DFT results

vdW-DF-cx predicts that KBH$_{4}$ (P4$_{2}$/nmc) has a lattice constant a of 4.691 Å and a lattice constant c of 6.576 Å. Experiment gives it a = 4.684, c = 6.571 Å (low-temperature tetragonal, below 197 K). DFT-r2SCAN gives Te substituting for Sb in Cu3SbS4 (Pmn21) (1 in 4) a lattice constant a of 7.538 Å, a lattice constant b of 6.534 Å, a lattice constant c of 6.298 Å, a mean distance from the doped site to its 4 nearest neighbours of 2.636 Å and a change in volume per atom of 0.202 %. DFT-r2SCAN gives CuNbO$_{3}$ (C2/m) (ε$_{biax}$ = -1.5% in the (100) plane) a lattice constant a of 9.596 Å, a lattice constant b of 8.421 Å, a lattice constant c of 6.644 Å, a density of 5.061 g/cm³, a mean distance to the nearest neighbour of 1.837 Å and a shortest distance from O to its first shell of neighbours of 1.792 Å. Experiment gives CuNbO3 (C2/m) a = 9.499, b = 8.439, c = 6.768 Å (powder X-ray diffraction, on the paper's own axes). DFT-r2SCAN gives O substituting for C (site 2 of 2) in Zr8C3N2 (C2/m) (1 in 6) a lattice constant a of 11.39 Å, a lattice constant b of 6.575 Å, a lattice constant c of 5.716 Å, a mean distance from the doped site to its 6 nearest neighbours of 2.296 Å and a change in volume per atom of -1.084 %. r²SCAN+D3(BJ) gives TlGaSTe (P3m1) (ε$_{biax}$ = +1% in the (0001) plane) a lattice constant a of 4.040 Å, a lattice constant c of 16.54 Å, a density of 6.162 g/cm³, a mean distance to the nearest neighbour of 2.611 Å, a shortest distance from Tl to its first shell of neighbours of 2.605 Å and a longest distance from Tl to its first shell of neighbours of 2.845 Å. DFT-r2SCAN gives Ba2CaIn2Sb4 (C2/m) a lattice constant a of 17.04 Å, a lattice constant b of 5.151 Å and a lattice constant c of 7.360 Å. DFT-r2SCAN gives ordered In$_{0.5}$Ga$_{0.5}$P (P3m1) (ε$_{biax}$ = +0.75% in the (0001) plane) a lattice constant a of 4.031 Å, a lattice constant c of 6.600 Å, a density of 4.408 g/cm³, a mean distance to the nearest neighbour of 2.420 Å, a shortest distance from In to its first shell of neighbours of 2.510 Å and a longest distance from In to its first shell of neighbours of 2.559 Å. r²SCAN+D3 gives columbite CoNb$_{2}$O$_{6}$ a lattice constant a of 14.093 Å, a lattice constant b of 5.712 Å and a lattice constant c of 5.026 Å. Experiment gives it a = 14.134, b = 5.702, c = 5.038 Å (orthorhombic columbite, 2.5 K, Pbcn setting, diffraction, on the paper's own axes). vdW-DF2 predicts that α-Al$_{2}$O$_{3}$ (R-3c) has a lattice constant a of 4.857 Å and a lattice constant c of 13.248 Å. Measurements on it find a = 4.759 Å (α (corundum)). DFT-r2SCAN gives Ti$_{3}$RuPd$_{4}$ (P4/mmm) a lattice constant a of 3.180 Å, a lattice constant c of 11.89 Å, a density of 9.262 g/cm³ and a mean distance to the nearest neighbour of 2.637 Å. AM05 gives α-GeSe (Pnma) a lattice constant a of 10.737 Å, a lattice constant b of 3.836 Å and a lattice constant c of 4.357 Å. In experiments on it, a = 4.44, b = 3.86, c = 10.81 Å (orthorhombic layered, on the paper's own axes). DFT-r2SCAN predicts that LaYO$_{3}$ (P-3m1) (2.5 GPa) has a lattice constant a of 3.784 Å, a lattice constant c of 11.85 Å, a density of 6.233 g/cm³, a mean distance to the nearest neighbour of 2.338 Å, a shortest distance from O to its first shell of neighbours of 2.250 Å and a longest distance from O to its first shell of neighbours of 3.131 Å. DFT-r2SCAN predicts that Hg3Zn3SeTe5 (Pm) has a lattice constant a of 6.276 Å, a lattice constant b of 4.430 Å and a lattice constant c of 13.28 Å. DFT-r2SCAN gives alpha-Bi$_{2}$O$_{3}$ (P2$_{1}$/c) (5 GPa) a lattice constant a of 5.832 Å, a lattice constant b of 7.863 Å, a lattice constant c of 7.346 Å, a density of 9.952 g/cm³, a mean distance to the nearest neighbour of 2.158 Å and a shortest distance from O to its first shell of neighbours of 2.139 Å. Measurements on Bi2O3 (monoclinic alpha, P21/c) find a = 5.849, b = 8.166, c = 7.51 Å (P21/c setting, on the paper's own axes). Measurements on Bi2O3 (α, P21/c) at ambient pressure find a density of 9.39 g/cm³. DFT-r2SCAN gives Mg$_{2}$Ti$_{3}$AlS$_{8}$ (R-3m) a lattice constant a of 7.263 Å and a lattice constant c of 18.09 Å. HSE06+D3 predicts that orthorhombic WTe$_{2}$ has a lattice constant a of 3.435 Å, a lattice constant b of 6.190 Å and a lattice constant c of 13.362 Å. Experimentally, WTe2 (Pmn21) has a = 3.496, b = 6.282, c = 14.073 Å (orthorhombic Td, earlier experimental lattice parameter, on the paper's own axes). DFT-HSE06 predicts that GaAlTe$_{3}$ (Cc) has a lattice constant a of 7.290 Å, a lattice constant b of 12.83 Å, a lattice constant c of 7.248 Å, a density of 4.950 g/cm³, a mean distance to the nearest neighbour of 2.600 Å and a β of the conventional cell of 108.4 °. DFT-PBEsol gives Co$_{3}$Al$_{2}$ (P4/mmm) (ε$_{biax}$ = +1% in the (001) plane) a lattice constant a of 2.828 Å, a lattice constant c of 13.99 Å, a density of 6.849 g/cm³, a mean distance to the nearest neighbour of 2.435 Å, a shortest distance from Al to its first shell of neighbours of 2.444 Å and a longest distance from Al to its first shell of neighbours of 2.452 Å. DFT-r2SCAN gives enargite-type Cu$_{3}$PSe$_{4}$ a lattice constant a of 7.674 Å, a lattice constant b of 6.667 Å, a lattice constant c of 6.376 Å, a density of 5.471 g/cm³, a mean distance to the nearest neighbour of 2.314 Å and a shortest distance from P to its first shell of neighbours of 2.258 Å. Experiment gives it a = 7.697, b = 6.661, c = 6.381 Å (enargite, orthorhombic, powder XRD with Rietveld refinement, on the paper's own axes). r²SCAN+D3(BJ) gives C$_{14}$H$_{12}$O$_{8}$S$_{4}$ (P-1) (-0.5% [001] uniaxial strain) a lattice constant a of 6.844 Å, a lattice constant b of 7.775 Å, a lattice constant c of 8.328 Å, a density of 1.733 g/cm³, a mean distance to the nearest neighbour of 1.249 Å and a shortest distance from S to its first shell of neighbours of 1.736 Å. When C14H12O8S4 (P-1) is measured, a = 6.867, b = 7.878, c = 8.434 Å (single crystal, 100 K, single-crystal X-ray diffraction, on the paper's own axes). optB86b-vdW predicts that orthorhombic Ag$_{2}$CrO$_{4}$ has a lattice constant a of 9.981 Å, a lattice constant b of 6.931 Å and a lattice constant c of 5.547 Å. In experiments on Ag2CrO4 (Pnma), a = 10.063, b = 7.029, c = 5.54 Å (diffraction, on the paper's own axes). DFT-r2SCAN gives ordered Si$_{0.5}$Sn$_{0.5}$ (Iba2) a lattice constant a of 7.328 Å, a lattice constant b of 7.335 Å, a lattice constant c of 7.349 Å, a density of 4.937 g/cm³ and a mean distance to the nearest neighbour of 2.486 Å. DFT-r2SCAN predicts that Cd substituting for Zn in Sr2ZnS3 (Pnma) (1 in 8) has a lattice constant a of 8.502 Å, a lattice constant b of 4.087 Å, a lattice constant c of 16.49 Å, a mean distance from the doped site to its 4 nearest neighbours of 2.514 Å and a change in volume per atom of 0.915 %. DFT-r2SCAN predicts that tetragonal SrTiO$_{3}$ (I4/mcm) has a lattice constant a of 5.518 Å, a lattice constant c of 7.827 Å, a density of 5.114 g/cm³, a mean distance to the nearest neighbour of 2.099 Å, a shortest distance from Sr to its first shell of neighbours of 2.672 Å and a longest distance from Sr to its first shell of neighbours of 2.858 Å. Experiment gives SrTiO3 (I4/mcm) a = 5.51, c = 7.798 Å (tetragonal, below 105 K). Experiment gives SrTiO3 (perovskite, Pm-3m) a density of 5.12 g/cm³ (from unit-cell volume). DFT-PBEsol predicts that YScAlN$_{3}$ (P3m1) (-1% [0001] uniaxial strain) has a lattice constant a of 3.187 Å, a lattice constant c of 7.627 Å, a density of 5.022 g/cm³, a mean distance to the nearest neighbour of 2.206 Å, a shortest distance from N to its first shell of neighbours of 2.139 Å and a longest distance from N to its first shell of neighbours of 2.335 Å. r²SCAN+D4 gives TlCl (Pm-3m) a lattice constant a of 3.830 Å. Measurements on TlCl (Pm-3m) find a = 3.843 Å (CsCl type (B2)). DFT-r2SCAN predicts that AgSbF$_{6}$ (Fm-3m) has a lattice constant a of 8.610 Å, a density of 3.576 g/cm³, a mean distance to the nearest neighbour of 1.964 Å and a mean distance from F to its nearest neighbour of 1.901 Å. As measured, AgSbF6 (KSbF6 type, cubic, Ia-3) has a density of 4.75 g/cm³ (pycnometry). DFT-PBEsol gives orthorhombic tridymite (SiO$_{2}$) (C222$_{1}$) (+2% [100] uniaxial strain) a lattice constant a of 5.102 Å, a lattice constant b of 8.873 Å, a lattice constant c of 8.384 Å, a density of 2.103 g/cm³, a mean distance to the nearest neighbour of 1.615 Å and a shortest distance from Si to its first shell of neighbours of 1.610 Å. In the lab, SiO2 (C2221) shows a = 5.034, b = 8.755, c = 8.212 Å (diffraction, on the paper's own axes). In the lab, unstrained SiO2 (α-tridymite, C2221) shows a density of 2.26 g/cm³ (natural mineral). DFT-r2SCAN gives hcp Al (-1.6% [0001] uniaxial strain) a lattice constant a of 2.835 Å, a lattice constant c of 4.565 Å, a density of 2.820 g/cm³, a mean distance to the nearest neighbour of 2.809 Å, a shortest distance from Al to its first shell of neighbours of 2.809 Å and a longest distance from Al to its first shell of neighbours of 2.835 Å. Measurements on unstrained Al (fcc, Fm-3m) find a density of 2690 kg/m³. DFT-r2SCAN predicts that iron incorporated on the rhodium sublattice (10-fold site) in YRh$_{4}$Ga$_{6}$ (P-6m2) (1 out of 12) has a lattice constant a of 7.296 Å, a lattice constant c of 3.809 Å, a mean distance from the doped site to its 10 nearest neighbours of 2.670 Å and a change in volume per atom of -0.775 %. DFT-r2SCAN predicts that Al$_{2}$GeSe (I-42d) (4 GPa) has a lattice constant a of 5.611 Å, a lattice constant c of 11.36 Å, a density of 3.818 g/cm³, a mean distance to the nearest neighbour of 2.414 Å and a mean distance from the Se site to its 4 nearest neighbours of 2.494 Å. optB86b-vdW predicts that spinel CuV$_{2}$S$_{4}$ has a lattice constant a of 9.772 Å. In experiments on it, a = 9.808 Å (spinel).